Reported measurements

## CaSb2O6 (P-31m, Z = 1, 294 K, diffraction)
Lab-measured results
cell volume: 119.4 Å³, or 13.27 Å³ per atom

## K3SmAs2S8 (C2/c, 56 atoms per cell, 220 K, diffraction)
Lab-measured results
cell volume: 1539 Å³, or 27.49 Å³ per atom

## Co (α, fcc, Fm-3m, 4 atoms per cell, phase stable above 400 C)
Lab-measured results
cell volume: 44.81 Å³, or 11.20 Å³ per atom

## Eu2Mo3O12 (Pba2, Z = 4, 300 K, diffraction)
Lab-measured results
cell volume: 1168 Å³, or 17.17 Å³ per atom

## C9H8 (P21/c, 68 atoms per cell, 291 K, diffraction)
Lab-measured results
cell volume: 630.2 Å³, or 9.27 Å³ per atom

## BaY2CuO5 (Pnma, Z = 4, diffraction)
Lab-measured results
cell volume: 491.5 Å³, or 13.65 Å³ per atom

## PtAs2 (cP12, Pa-3, Z = 4)
Lab-measured results
cell volume: 212.8 Å³, or 17.73 Å³ per atom

## Na2Se (Fm-3m, 12 atoms per cell, diffraction)
Lab-measured results
cell volume: 317.6 Å³, or 26.47 Å³ per atom

## ZnGeN2 (ordered orthorhombic, wurtzite-derived, Pna21, 16 atoms per cell, Pna21 setting, x-ray diffraction)
Lab-measured results
cell volume: 182.8 Å³, or 11.42 Å³ per atom

## ErBi2IO4 (P4/mmm, Z = 1, diffraction)
Lab-measured results
cell volume: 144.5 Å³, or 18.07 Å³ per atom

## CoSn (hexagonal CoSn-type kagome, P6/mmm, 6 atoms per cell, X-ray diffraction)
Lab-measured results
cell volume: 102.7 Å³, or 17.12 Å³ per atom

## PtP2 (Pa-3, Z = 4)
Lab-measured results
cell volume: 184.8 Å³, or 15.40 Å³ per atom

## EuFe2As2 (tetragonal ThCr2Si2 type, I4/mmm, Z = 2, powder, 300 K, x-ray diffraction)
Lab-measured results
cell volume: 184.8 Å³, or 18.48 Å³ per atom

## SrSe (Fm-3m, Z = 4, powder, X-ray diffraction)
Lab-measured results
cell volume: 242.5 Å³, or 30.31 Å³ per atom

## PuAl3 (hexagonal, P63/mmc, 24 atoms per cell)
Lab-measured results
cell volume: 462.4 Å³, or 19.26 Å³ per atom

## NaWO3 (cubic, Pm-3m, Z = 1)
Lab-measured results
cell volume: 57.07 Å³, or 11.41 Å³ per atom

## LuCuB5O10 (Iba2, Z = 4, diffraction)
Lab-measured results
cell volume: 659.5 Å³, or 9.70 Å³ per atom

## La3Al (Cu3Au type, Pm-3m, 4 atoms per cell)
Lab-measured results
cell volume: 132.1 Å³, or 33.03 Å³ per atom

## K2PtCl4 (P4/mmm, Z = 1, diffraction)
Lab-measured results
cell volume: 204.6 Å³, or 29.23 Å³ per atom

## ZrSiS (P4/nmm, Z = 2, diffraction)
Lab-measured results
cell volume: 101.2 Å³, or 16.86 Å³ per atom

## LiNiPO4 (olivine, Pnma, Z = 4, single crystal, 300 K, Pnma setting, diffraction)
Lab-measured results
cell volume: 274.6 Å³, or 9.81 Å³ per atom

## Cr2MnS4 (spinel structure, Fd-3m, Z = 8)
Lab-measured results
cell volume: 1015 Å³, or 18.13 Å³ per atom

## LaMnO3 (orthorhombic perovskite, Pnma, Z = 4, powder, Pbnm setting, diffraction)
Lab-measured results
cell volume: 243 Å³, or 12.15 Å³ per atom

## CuPH5C2O4 (P21/c, 52 atoms per cell, 293 K, diffraction)
Lab-measured results
cell volume: 549.5 Å³, or 10.57 Å³ per atom

## PbMoO4 (scheelite type, I41/a, Z = 4)
Lab-measured results
cell volume: 355.7 Å³, or 14.82 Å³ per atom

## Nd2CuO4 (Nd2CuO4 type (T'), I4/mmm, 14 atoms per cell)
Lab-measured results
cell volume: 188.9 Å³, or 13.50 Å³ per atom

## ErH9C5N2O8 (C2221, 100 atoms per cell, 290 K, diffraction)
Lab-measured results
cell volume: 1030 Å³, or 10.30 Å³ per atom

## LiY3Si2O8F2 (C2/c, 64 atoms per cell, 293 K, diffraction)
Lab-measured results
cell volume: 755.3 Å³, or 11.80 Å³ per atom

## Cs2GeF6 (K2PtCl6 type (J1_1), Fm-3m, Z = 4)
Lab-measured results
cell volume: 731.4 Å³, or 20.32 Å³ per atom

## Pr2CuO4 (I4/mmm, Z = 2, 298 K, X-ray powder diffraction)
Lab-measured results
cell volume: 191.9 Å³, or 13.71 Å³ per atom

## Nb5Sb4 (I4/m, Z = 2, diffraction)
Lab-measured results
cell volume: 378.3 Å³, or 21.02 Å³ per atom

## Sr3NaNbO6 (R-3c, hexagonal axes, Z = 6, single crystal, single-crystal X-ray diffraction)
Lab-measured results
cell volume: 962.4 Å³, or 14.58 Å³ per atom